zinc tungsten nitride Zn$_{3}$WN$_{4}$ (Pmn2$_{1}$, no. 31); a hybrid's calculation of manganese's light (HSE06 ΔSCF on r2SCAN+U's structure, scaled to measurement); photon energy of Mn(II) emission 2.045 eV
zinc titanium nitride (Pmc2$_{1}$, no. 26), reaction: uptake_O2; the RPA on a reaction (on r2SCAN's orbitals, with some energies from r2SCAN) (remark: with the correction of another form of a product); −ΔE$_{RPA}$ for O$_{2}$ uptake 6.42 eV per molecule
P6$_{3}$/mmc Re (0001) on a Fm$\bar{3}$m Cu (111) substrate; r2SCAN+rVV10; W$_{sep}$ 3.97 J m-2; minimum interfacial distance 2.48 Å; work function of Re minus that of Cu -0.0530 eV
lithium lead zinc oxide Li$_{2}$PbZnO$_{4}$ (P2/m, no. 10); r2SCAN + spin-orbit coupling; SOC-induced valence-band spin splitting 0.00 meV; valence-band spin-splitting strength α$_{v}$ 0.00 eV Å; CB spin splitting 0.00 meV; CB spin-splitting coefficient α 0.00 eV Å
lanthanum rhodium germanide LaRhGe (P2$_{1}$/c, no. 14); DFT-r2SCAN; EFG tensor eigenvalue V$_{zz}$ for La -6.89 ×10²¹ V/m²; lanthanum electric field gradient (EFG) asymmetry parameter 0.77; magnitude of C$_{Q}$(La) 34.3 MHz; highest zero-field quadrupole resonance frequency of the La nuclei 6.89 MHz; EFG tensor eigenvalue V$_{zz}$ for Rh 5.31 ×10²¹ V/m²; rhodium electric field gradient (EFG) asymmetry parameter 0.74
SnH$_{5}$C$_{2}$PO$_{3}$ (Cc, no. 9); r2SCAN+rVV10 and r2SCAN; Fröhlich coupling constant α for electrons 4.28; polaron binding energy for electrons 180 meV; average energy of the polar longitudinal-optic modes 40 meV
niobium manganese carbide Nb$_{2}$Mn$_{21}$C$_{6}$ (Fm$\bar{3}$m, no. 225); DFT-r2SCAN; density of states at the Fermi level 0.59 per eV per atom
In2Al3As5 (I-4m2); r2SCANh; theoretical energy gap 1.89 eV
Sc6HfIn (P4/mmm); DFT-r2SCAN; n(Sc 3d) per atom summed over filled states 1.8; Sc 3d-band center vs. E$_{F}$ (occupied states) -1.00 eV; n(Hf 5d) per atom summed over filled states 3.3; Hf 5d-band center vs. E$_{F}$ (occupied states) -0.88 eV; n(In 5s) per atom summed over filled states 1.3; In 5s-band center vs. E$_{F}$ (occupied states) -5.81 eV
intermetallic Sc$_{3}$Pd$_{4}$Ag (R$\bar{3}$m, no. 166); DFT-r2SCAN; CIELAB lightness 68; redness (a*) 3; b* 7; CIELAB chroma 8
intermetallic Ca$_{2}$Zn$_{15}$Al$_{2}$ (R$\bar{3}$m, no. 166); DFT-r2SCAN; formation energy from the elements -0.21 eV per atom
RbSrH2F (P4/mmm); r2SCAN-L; m$_{e}$* 0.52 m_e
Sr6Au5 (Immm); DFT-r2SCAN; n(Au 5d) per atom summed over filled states 9.9; Au 5d-band center vs. E$_{F}$ (occupied states) -4.68 eV
manganese vanadium oxide MnV$_{5}$O$_{12}$ (C2, no. 5); r2SCAN+U; B/G 1.93; longitudinal speed of sound 5.67 km s⁻¹; transverse speed of sound 3.14 km s⁻¹; average sound speed v$_{avg}$ 3.50 km s⁻¹; Debye temperature 435 K; κ$_{min}$ 1.2 W/m·K
Ag6Zn3Al (P21/m); DFT-r2SCAN; cell volume per atom 16.0 A^3/atom
Sb-doped TiSi(111)/Si(001) interface (Sb on Si site), at a coverage of 1.12 × 10¹⁴ atoms cm⁻²; DFT-HSE06 (remark: an idealized interface; the same calculation in r2SCAN failed its lab check); Schottky barrier height for electrons 0.38 eV; φ$_{B}$,p 0.77 eV
intermetallic Ni$_{2}$Pt$_{6}$Ga (P4$_{2}$/mnm, no. 136); DFT-r2SCAN; mean net atomic charge of Ni from Bader analysis 0.46 e; mean net atomic charge of Pt from Bader analysis -0.32 e; mean net atomic charge of Ga from Bader analysis 1.00 e
lithium potassium sulfide LiK$_{3}$S$_{2}$ (P$\bar{4}$m2, no. 115); AM05; cell volume per atom 29.7 A^3/atom
intermetallic SrPt$_{3}$Au$_{2}$ (P6/mmm, no. 191); DFT-r2SCAN; B$_{0}$ 147 GPa
CuAl2-type Zr$_{2}$Ni, uniaxially strained by +0.75% along [110]; v2-sregTM; electronic density of states near the Fermi level (within about 0.2 eV) 1.034 states/eV per atom
Ca$_{2}$PtGeSi$_{2}$ (Fmmm, no. 69); DFT-r2SCAN; real permittivity ε′ at 633 nm 8.2; imaginary relative permittivity (2nk) at 633 nm 11
intermetallic Ba$_{7}$SrAu$_{3}$ (Cm, no. 8); r2SCAN+rVV10; electron count per formula unit in the interstitial region 0.02
P-3m1 Ho2O2Se(0001) on Pm-3m KHgF3(100); r2SCAN+rVV10 with HSE06 band edges (remark: 4f levels left out); valence-band offset (Ho$_{2}$O$_{2}$Se minus KHgF$_{3}$) 1.86 eV; conduction-band offset (Ho$_{2}$O$_{2}$Se minus KHgF$_{3}$) 2.66 eV
BaCaPBr (R3m, no. 160); r2SCAN+rVV10; minimum calcium–phosphorus bond distance d$_{min}$ 2.89 Å; minimum barium–phosphorus bond distance d$_{min}$ 3.11 Å; minimum calcium–bromine bond distance d$_{min}$ 3.24 Å
K$_{4}$Na$_{2}$TeO$_{6}$ (P2$_{1}$/c, no. 14); DFT-r2SCAN; band gap pressure coefficient 109 meV/GPa; theoretical band gap volume deformation potential -5.82 eV; theoretical volume deformation potential of the minimum direct band gap -5.82 eV; hydrostatic bulk modulus 53.6 GPa
RuGa3 (P42/mnm); HSE06 + spin-orbit coupling; ratio of a-axis electrical conductivity to relaxation time at 600 K without doping 0.0031 ×10¹⁸ per Ω m s; ratio of a-axis electrical conductivity to relaxation time at 900 K without doping 0.076 ×10¹⁸ per Ω m s; undoped electrical conductivity over relaxation time along the c axis at 600 K 0.0050 ×10¹⁸ per Ω m s; undoped electrical conductivity over relaxation time along the c axis at 900 K 0.12 ×10¹⁸ per Ω m s
indium gallium nitride InGa$_{3}$N$_{4}$ (P3m1, no. 156), interstitial gallium (Ga$_\text{i}$); r2SCAN with HSE06 band edges (remark: further charges may be stable); ε(3+/+) − E$_{v}$ 1.62 eV; E$_{c}$ − ε(3+/+) 0.24 eV
zinc cadmium telluride Zn$_{3}$CdTe$_{4}$ (Amm2, no. 38); DFT-HSE06; theoretical energy gap 1.98 eV
ZrAt2Br (Cmcm); r2SCAN+rVV10; minimum zirconium–bromine bond distance d$_{min}$ 2.70 Å; minimum zirconium–astatine bond distance d$_{min}$ 3.01 Å
Y$_{5}$SbBi$_{4}$ (I4/m, no. 87); MACE-MPA-0 (machine-learned potential); min. optical phonon freq. at Γ (imag. as negative) 49.65 cm⁻¹
intermetallic CaFe$_{2}$Al$_{9}$ (P6/mmm, no. 191); DFT-r2SCAN; n(Fe 3d) per atom summed over filled states 7.2; Fe 3d-band center vs. E$_{F}$ (occupied states) -2.04 eV; n(Al 3p) per atom summed over filled states 2.2; Al 3p-band center vs. E$_{F}$ (occupied states) -3.56 eV
beta-selenious anhydride (Pmc2$_{1}$, no. 26), hydrogen interstitial defect (H$_\text{i}$); r2SCAN+rVV10 with HSE06 band edges (remark: The perfect crystal gains by a distortion that a defect or a carrier set off in another calculation, so it is probably unstable at 0 K, and these numbers are for the undistorted form); number of singly occupied orbitals in the +1 charge state 0.00; number of singly occupied orbitals in the 0 charge state 1; number of singly occupied orbitals in the -1 charge state 0.00